| formula | symmetry | case | theory | remark | result | experiment |
|---|---|---|---|---|---|---|
| Zr3Sc | Pmm2, #25 | - | DFT (r2SCAN) | - | mean Bader charge (Sc) 1.13 e; mean Bader charge (Zr) -0.38 e | - |
| TaVSe4 | C2/m | - | r2SCAN+rVV10 | - | states at the Fermi level 0.19 per eV per atom | - |
| Al2GaRh | Cmcm, #63 | - | DFT (r2SCAN) | - | bulk modulus 123 GPa | - |
| antifluorite ReK2Br6 | - | - | r2SCAN+rVV10 | - | energy above hull 0.0 meV/atom; cohesive energy 3.26 eV/atom; density 4.52 g/cm³; formation energy with spin-orbit coupling -1.164 eV/atom | density 4.4 g/cm³ (J1_1 type, X-ray density), formation enthalpy -1036 kJ/mol (solution thermochemistry) |
| Pd6Ca2Ge3(10-10) | P-62m, #189 | slab thickness = 18.9 Å | DFT (r2SCAN) | - | work function 3.65 eV | - |
| Rh(100)/InGaO3(11-20) interface | - | - | r2SCAN+rVV10 | this method failed a lab check: work of separation | work of separation 2.09 J/m² | - |
| Ru5WTa2B2 | P4/mbm, #127 | - | DFT (r2SCAN) | - | resistivity times mean free path along worst axis 362 ×10⁻¹⁶ Ω m² | - |
| Pb5S2Se3 | I4/mmm, #139 | - | AM05 | - | volume 27.5 Å³ per atom | - |
| GaCuPtIr | F-43m, #216 | - | HSEsol+SOC | - | density of states within about 0.2 eV of the Fermi level 0.265 states/eV per atom; mean Fermi velocity 7.775 10⁵ m/s | - |
| Ti2Hf2As | P-3m1, #164 | - | WC | doubtful: it includes the strain energy of another functional's geometry | formation energy -0.18 eV per atom | - |
| PtSrSb | P-6m2, #187 | - | DFT (r2SCAN) | - | resistivity at 300 K 25.8 μΩ cm | - |
| Sc6Ir5Ge | Immm | - | DFT (r2SCAN) | - | resistivity times mean free path along worst axis 25.2 ×10⁻¹⁶ Ω m² | - |
| Nd3SbO7 | Cmcm, #63 | - | DFT (r2SCAN) | - | bulk modulus 158 GPa | - |
| ZrInNiS3 | P21/m, #11 | - | DFT (r2SCAN) | - | volume 21.4 Å³ per atom | - |
| MnCrTa2 | Fm-3m, #225 | - | r2SCAN+SOC | - | density of states within about 0.2 eV of the Fermi level 0.759 states/eV per atom | - |
| TaZrTiSe6 | P3m1, #156 | under biaxial strain of +3% in the (0001) plane, other dimensions fixed | GAM | - | density of states within about 0.2 eV of the Fermi level 0.458 states/eV per atom | - |